First-principles data

Be2Zn4Se4STe (space group P1, no. 1) was studied in PBEsol, where its B0 equals 67 GPa.

CoRuTe4 (space group P21/c, no. 14) was studied in r²SCAN, where its B0 equals 83 GPa.

Sc2MgRh5B2 (space group P4/mbm, no. 127) was studied in r²SCAN, where its B0 equals 181 GPa.

Within r²SCAN, Zr2P (space group P-62m, no. 189) is found to have a B0 of 146 GPa.

Mg30AlVO32 (space group P4/mmm) was studied in r2SCAN+U, where its B0 equals 165 GPa.

Within r²SCAN, cubic perovskite strontium molybdate(IV) is found to have a B0 of 191 GPa.

Mg2Cd2HgTe5 (space group R3m, no. 160) was studied in PET-OMAD-S (machine-learned potential), where its B0 equals 38 GPa.

Within r²SCAN, AlSeF7 (space group P3, no. 143) is found to have a B0 of 13 GPa.

monoclinic scandium oxyfluoride was studied in r²SCAN, where its B0 equals 156 GPa.

Mn3Rh4Ge (space group R-3m, no. 166) was studied in r²SCAN, where its B0 equals 175 GPa.

Within MACE-MPA-0 (machine-learned potential), Ba2SrZrAl2O9 (space group P-3m1, no. 164) is found to have a B0 of 142 GPa.

Within r2SCAN+U+rVV10, tetragonal iron(II) chromite is found to have a B0 of 198 GPa. In experiments on FeCr2O4 (chromite, spinel, Fd-3m), the bulk modulus is 203.3 GPa (single crystal, 298 K, adiabatic).

Hf2Ti3C4 (space group C2/m, no. 12) was studied in r²SCAN, where its B0 equals 201 GPa.

Hf4RuZn3 (space group P4/mmm, no. 123) was studied in r²SCAN, where its B0 equals 142 GPa.

bismuth copper oxyselenide (space group P4/nmm, no. 129) was studied in optB86b-vdW, where its B0 equals 83 GPa. In experiments on it, the bulk modulus is 83 GPa (powder, synchrotron XRD in diamond anvil cell).

Within r²SCAN, La3Al4Ge2 (space group C2/m, no. 12) is found to have a B0 of 72 GPa.

Within PBEsol, SrPdH4 (space group Immm, no. 71) is found to have a B0 of 40 GPa.

CdSn2I3Br3 (space group Cm) was studied in rVV10, where its B0 equals 18 GPa.

Within PET-OMat-S (machine-learned potential), Mg2SnSe4 (space group I-42m) is found to have a B0 of 23 GPa.

Within PBEsol, Zr2CoSb (space group P21/m, no. 11) is found to have a B0 of 132 GPa.

YPdGa2Al4 (space group P4/mmm, no. 123) was studied in r²SCAN, where its B0 equals 100 GPa.

Within r²SCAN, Sc4ZnGeC2 (space group P-6m2, no. 187) is found to have a B0 of 94 GPa.

Within PET-OMat-S (machine-learned potential), Fe2Ru3CoAl6 (space group Amm2, no. 38) is found to have a B0 of 181 GPa.

Within LDA, Cd3SSeTe (space group Imm2, no. 44) is found to have a B0 of 54 GPa.